Calculated properties

ZnHg3S3Se in #160
functional: Stillinger-Weber (force field)
cell volume per atom: 24 Å^3/atom

ZnS in P63mc, +3% biaxial strain in the (0001) plane
functional: PBEsol
cell volume per atom: 20 Å^3/atom
measured: unstrained ZnS (10-layer polytype, P63mc): volume 19.76 Å³/atom (diffraction)